Simulation summary

* w-BN in P6₃mc, compare: structure: DFT-LDA DFT-LDA atomic volume 5.76 Å³/atom, LDA-calculated formation enthalpy ΔHf at 0 K -1.542 eV per atom; vs lab value: formation enthalpy -263.2 kJ/mol (powder, 298.15 K, fluorine bomb calorimetry); BN (F-43m): volume 5.91 Å³/atom (diffraction)